formula; symmetry; system; functional; result; experiment
hexagonal Ga2FeNb6; P-62m; -; r²SCAN; "distance to the convex hull 53 meV atom⁻¹; cohesion energy 5.64 eV per atom; total density of states (TDOS) at EF 0.60 per eV per atom; Sommerfeld parameter γ from the bare DOS at EF 12.78 mJ/(mol K²); density ρ 8.33 g cm⁻³"; -
tetragonal FeS (iron(II) sulfide); P4/nmm; uniaxial ε_[100] = +2%, ε⊥ = 0; PBEsol+DMFT; γ 3.890 mJ/(mol K²); FeS (P4/nmm): Sommerfeld coefficient 3.8 mJ/(mol K²) (from 0.4 to 15 K, from the heat capacity, on crystals)